At the r2SCAN+rVV10 level, CsCl-type caesium iodide shows a volume of 46.7 Å³/atom. As measured, it has a volume of 47.62 Å³/atom (diffraction).
According to r2SCAN+rVV10, LiTl2YCl6 (space group Fm-3m) has a volume of 26.2 Å³/atom.
According to r2SCAN+U, NaMnF3 (space group Cmcm) has a volume of 12.3 Å³/atom. When NaMnF3 (Pnma) is measured, the volume is 12.76 Å³/atom (diffraction).
At the DFT-r2SCAN level, In(OH)2F (space group Cc) shows a volume of 10.6 Å³/atom.
According to DFT-r2SCAN, PbCdNi4Sc2 (space group P4/mmm, tetragonal) has a volume of 15.3 Å³/atom.
At the r2SCAN+rVV10 level, MnUSbN (space group P4/nmm, tetragonal) shows a volume of 18.9 Å³/atom.
According to r2SCAN+U+rVV10, CsCrBr3 (space group C2/c) has a volume of 31.6 Å³/atom. Experimentally, CsCrBr3 (P63mc) has a volume of 32.44 Å³/atom (diffraction).
According to r2SCAN+rVV10, GdTh2As2Te (space group P63/mmc) has a volume of 27.9 Å³/atom.
At the DFT-r2SCAN level, Au5Rb7O2 (space group Immm, orthorhombic) shows a volume of 31.4 Å³/atom. Measurements on it find a volume of 31.26 Å³/atom (diffraction).
According to r2SCAN+rVV10, InGeTe (space group P-3m1, trigonal) (no spin) has a volume of 31.0 Å³/atom.
According to DFT-r2SCAN, PtPdGe (space group Pnma, orthorhombic) has a volume of 16.5 Å³/atom.
At the r2SCAN+rVV10 level, HI (hydrogen iodide) (space group P4_2/n, tetragonal) shows a volume of 27.9 Å³/atom. In the lab, HI (C2/c) shows a volume of 28.91 Å³/atom (diffraction).